r2SCAN+rVV10 predicts that ReCs<sub>2</sub>Cl<sub>6</sub> in Fm-3m (remark: without LO-TO splitting) has a top optical phonon of 341 cm⁻¹.
HSE gives Pd<sub>4</sub>Zr<sub>3</sub>As<sub>4</sub> in I-42m (remark: without LO-TO splitting) a top optical phonon of 241 cm⁻¹.
SevenNet-l3i5 (machine-learned potential) predicts that Os<sub>2</sub>BC in P-6m2 (remark: without LO-TO splitting) has a top optical phonon of 651 cm⁻¹.
HISS predicts that InNiZr<sub>2</sub> in P4/mmm (remark: without LO-TO splitting) has a top optical phonon of 187 cm⁻¹.
PET-OMat-S (machine-learned potential) gives PtNb<sub>5</sub> in Cmmm (remark: without LO-TO splitting) a top optical phonon of 232 cm⁻¹.
r2SCAN+U predicts that copper tetraborate (CuB₄O₇) in No. 63 (remark: without LO-TO splitting) has a top optical phonon of 1217 cm⁻¹.
GGA-PBEsol predicts that VNi6In in P4/mmm (remark: without LO-TO splitting) has a top optical phonon of 299 cm⁻¹.
GGA-PBEsol gives WAg<sub>3</sub>O<sub>3</sub>F<sub>3</sub> in R3 (remark: without LO-TO splitting) a top optical phonon of 851 cm⁻¹.
r²SCAN predicts that CdCN2 in R-3m (+1.2% shear strain between [11-20] and [1-100]) (remark: without LO-TO splitting) has a top optical phonon of 2043 cm⁻¹.
r²SCAN gives Ta<sub>2</sub>MnO<sub>6</sub> in C2/m (remark: without LO-TO splitting) a top optical phonon of 850 cm⁻¹.
r²SCAN gives FeSc<sub>3</sub>O in Pm-3m ((111) biaxial strain, ε = -0.5%) (remark: without LO-TO splitting) a top optical phonon of 462 cm⁻¹.
GGA-PBEsol gives FeNbHf in Imma (in the TaNbFe lattice) (remark: without LO-TO splitting) a top optical phonon of 358 cm⁻¹.
GGA-PBEsol gives chalcopyrite InCuSe<sub>2</sub> (pressurized to 1 GPa) (remark: without LO-TO splitting) a top optical phonon of 217 cm⁻¹. In the lab, InCuSe2 (I-42d) at ambient pressure shows a highest zone-centre phonon of 212 cm⁻¹ (unpolarised far-infrared reflectivity).
PET-OMat-S (machine-learned potential) gives AuGeAs2 in C2/m (remark: without LO-TO splitting) a top optical phonon of 227 cm⁻¹.
r²SCAN gives Zn<sub>4</sub>FeMn in P4/mmm (remark: doubtful; without LO-TO splitting) a top optical phonon of 238 cm⁻¹.
r2SCAN+U gives In<sub>2</sub>FeTeO<sub>8</sub> in Cmmm (remark: without LO-TO splitting) a top optical phonon of 782 cm⁻¹.
r²SCAN predicts that Nb<sub>7</sub>Ta<sub>2</sub> in C2/m (under biaxial strain of +2% in the (100) plane, other dimensions fixed) (remark: without LO-TO splitting) has a top optical phonon of 178 cm⁻¹.
HSE gives orthorhombic NiGe in Pnma (-3% biaxial strain in the (001) plane, other dimensions held) (remark: without LO-TO splitting) a top optical phonon of 309 cm⁻¹.
r2SCAN+rVV10 gives SiAs<sub>4</sub>Se<sub>8</sub> in F-43m (remark: without LO-TO splitting) a top optical phonon of 381 cm⁻¹.
r²SCAN gives half-Heusler CoVGe (remark: without LO-TO splitting) a top optical phonon of 300 cm⁻¹.
r2SCAN+rVV10 gives CsTl2AgCl4 in Cmcm (remark: has imaginary modes; without LO-TO splitting) a top optical phonon of 220 cm⁻¹.
r2SCAN+rVV10 gives TaAg<sub>3</sub>S<sub>4</sub> in P-43m (remark: without LO-TO splitting) a top optical phonon of 397 cm⁻¹.
r2SCAN+U predicts that Mn<sub>2</sub>Ca<sub>3</sub>SrO<sub>8</sub> in P4mm (remark: without LO-TO splitting) has a top optical phonon of 662 cm⁻¹.
r²SCAN gives NiAs-type BiMn (remark: without LO-TO splitting) a top optical phonon of 205 cm⁻¹.